P-3m1 Ni2In3(01-11) on P4/nmm Ba2OTe(001) by r2SCAN+rVV10 → minimum distance across the interface d_min 2.86 Å, interface dipole Δ 1.70 eV
monoclinic SnGeTe3 (P21/c, monoclinic) by AK13 → theoretical electronic band gap 0.69 eV
hexagonal La2In (11-20) surface (P-6m2, hexagonal), terminated by La2In over La2In by r2SCAN → mean tensile surface stress (τ11 + τ22)/2 1.1 N/m
Mg2Pt5GaB2 (P4/mbm) by r2SCAN → absorption cross section per particle volume (C_abs/V) for a small sphere immersed in water, 400 to 700 nm 17 μm²/μm³, absorption cross section per particle volume (C_abs/V) for a small sphere immersed in water, 700 to 1350 nm 5.8 μm²/μm³
Rb2K3TlBr6 (C2/m) by r2SCAN+rVV10 → conduction-band effective mass 0.79 mₑ
rhombohedral BaCdIn2Cl6 (R-3, rhombohedral) by r2SCAN+rVV10 → energy above the convex hull 83 meV atom⁻¹, atomisation energy per atom 3.34 eV atom⁻¹, density ρ 3.71 g/cm³
Ni3Ru/amorphous Al2O3 interface by r2SCAN (remark: a learned potential made the glass) → work function of the separated electrode 4.457 eV, unrelaxed interfacial separation energy per unit area 1.566 J m⁻²
orthorhombic Ba2MgAsP (Cmc21, orthorhombic), CB electrons by r2SCAN+SOC → absolute Seebeck coefficient S(T = 300 K) at doping level N = 1e+18 cm⁻³ -415 uV/K, absolute Seebeck coefficient S(T = 300 K) at doping level N = 1e+19 cm⁻³ -223 uV/K, absolute Seebeck coefficient S(T = 300 K) at doping level N = 1e+20 cm⁻³ -76 uV/K, absolute Seebeck coefficient S(T = 300 K) at doping level N = 1e+21 cm⁻³ -36 uV/K
orthorhombic CaBi2 (Cmcm, orthorhombic) by r2SCAN → lowest zone-center optical phonon frequency (negative if imaginary) 23.03 1/cm
MgCdZn2Te4 (Amm2) by r2SCAN → lowest zone-center optical phonon frequency (negative if imaginary) 36.05 1/cm, mean clamped-ion dielectric constant 6.967, polarization-averaged long-wavelength refractive index 2.639
hexagonal YSc6Zr (P-6m2, hexagonal) by r2SCAN → volume magnetization μ0M 0.25 T, Fermi-level spin polarization -26 %
monoclinic Na2In2GeSe6 (Cc, monoclinic) by RPBE → volume per atom 32.6 Å3/atom [lab value: volume = 28.33 Å³/atom (293 K, diffraction)]
a-Si0.91Ge0.09O2 by r2SCAN+rVV10 (remark: a learned potential made the glass) → density ρ 2.334 g/cm³, Young's modulus 65.905 GPa, average cation coordination 4.000, avg. bond length 1.632 Å, E_form -2.858 eV atom⁻¹
hexagonal Ba3Rh(CN)3 (P63/m, hexagonal) by HSE06+SOC → a-axis Seebeck coefficient αa (undoped, T = 600 K) -613 uV/K, a-axis Seebeck coefficient αa (undoped, T = 900 K) -449 uV/K, Seebeck coefficient Sc of the undoped material at 600 K 267 uV/K, Seebeck coefficient Sc of the undoped material at 900 K 188 uV/K
monoclinic Sr2YFe2GaO7 (Cc, monoclinic) by r2SCAN+U shifted to the HSE06 gap → real part of the refractive index for E ∥ b at 589 nm 2.01, n(589 nm) at 23° from c 2.01, index of refraction at 11° to the a-axis for a wavelength of 589 nm 2.04
monoclinic La2Ni2O5 (C2/c, monoclinic) by r2SCAN+U → B0 135 GPa